DFT results

Q: What does hybrid DFT (HSE06) give for InAgGeS₄ (Pna2₁, no. 33)?
A: The computed E_g (direct) is 2.61 eV.

Q: What does r2SCAN+rVV10 give for RuOF2 (Immm)?
A: The computed E_g (direct) is 0.78 eV.

Q: What does r2SCAN+rVV10 give for C₁₉H₁₃NO (P1̄, no. 2)?
A: The computed E_g (direct) is 2.48 eV.

Q: What does hybrid DFT (HSE06) give for TaHfFeO₆ (P4₂nm, no. 102)?
A: The computed E_g (direct) is 3.68 eV and the computed fundamental gap including spin–orbit effects is 3.62 eV.

Task: estimate the hybrid DFT (HSE06) result for Na₄SiS₄ (P4̄2₁c, no. 114).
Answer: computed E_g (direct) 3.92 eV and computed fundamental gap including spin–orbit effects 3.91 eV

Q: What does r2SCANh give for Zn₂P₂S₆ (C2/m, no. 12)?
A: The computed E_g (direct) is 3.59 eV.

Task: estimate the hybrid DFT (HSE06) result for ThCuKS₃ (Cmcm, no. 63).
Answer: computed E_g (direct) 3.03 eV
In experiments on ThCuKS3 (Cmcm), the band gap is 2.95 eV (optical measurement).

Q: What does hybrid DFT (HSE06) give for HfSnO3 (R3m)?
A: The computed E_g (direct) is 3.70 eV and the computed fundamental gap including spin–orbit effects is 3.69 eV.

Q: What does hybrid DFT (HSE06) give for InP₃O₉ (Cc, no. 9)?
A: The computed E_g (direct) is 6.62 eV and the computed fundamental gap including spin–orbit effects is 6.62 eV.
Measurements on InP3O9 (phase not stated) find a band gap of 5.6 eV.

Q: What does hybrid DFT (HSE06) give for α-Ni₂P₂O₇?
A: The computed E_g (direct) is 5.03 eV.

Task: estimate the hybrid DFT (HSE06) result for CuScSe2 (P2/m).
Answer: computed E_g (direct) 1.71 eV and computed fundamental gap including spin–orbit effects 1.17 eV

Q: What does hybrid DFT (HSE06) give for VEuSiO₅ (P1̄, no. 2)?
A: The computed E_g (direct) is 0.19 eV.

Q: What does hybrid DFT (HSE06) give for CsCu2I3 (Cmcm)?
A: The computed E_g (direct) is 3.24 eV and the computed fundamental gap including spin–orbit effects is 3.11 eV.

Task: estimate the hybrid DFT (HSE06) result for LiGeON (Pca2₁, no. 29).
Answer: computed E_g (direct) 5.12 eV and computed fundamental gap including spin–orbit effects 5.12 eV

Q: What does hybrid DFT (HSE06) give for Sr2Bi2O2S3 (C2/m)?
A: The computed E_g (direct) is 2.17 eV, the computed fundamental gap including spin–orbit effects is 1.65 eV, the calculated density is 5.82 g/cm3 and the energy relative to competing phases is 43 meV atom⁻¹.

Task: estimate the hybrid DFT (HSE06) result for Mn₂Na₂Cl₃F₃ (R32, no. 155).
Answer: computed E_g (direct) 5.22 eV

Task: estimate the hybrid DFT (HSE06) result for Nb3AsP6O24 (R3).
Answer: computed E_g (direct) 3.17 eV and computed fundamental gap including spin–orbit effects 3.16 eV

Task: estimate the r2SCANh result for chalcopyrite ZnGeSb2 (I-42d).
Answer: computed E_g (direct) 0.60 eV, calculated density 5.60 g/cm3 and energy relative to competing phases 18 meV atom⁻¹

Q: What does hybrid DFT (HSE06) give for ULiBr₆ (C2, no. 5)?
A: The computed E_g (direct) is 2.72 eV.

Q: What does hybrid DFT (HSE06) give for MgCa₅S₆ (C2/m, no. 12)?
A: The computed E_g (direct) is 4.20 eV and the computed fundamental gap including spin–orbit effects is 3.51 eV.

Q: What does hybrid DFT (HSE06) give for USrTl₂S₄ (P2/m, no. 10)?
A: The computed E_g (direct) is 2.49 eV.

Task: estimate the r2SCAN0 result for Ba2CuScO4 (P4/mmm).
Answer: computed E_g (direct) 4.53 eV, calculated density 5.52 g/cm3 and energy relative to competing phases -49 meV atom⁻¹

Q: What does hybrid DFT (HSE06) give for BaMnF4 (Cmc21)?
A: The computed E_g (direct) is 5.27 eV.

Q: What does r2SCAN+rVV10 give for UBa₃Rb₂S₆ (C2/m, no. 12)?
A: The computed E_g (direct) is 0.91 eV and the computed fundamental gap including spin–orbit effects is 0.83 eV.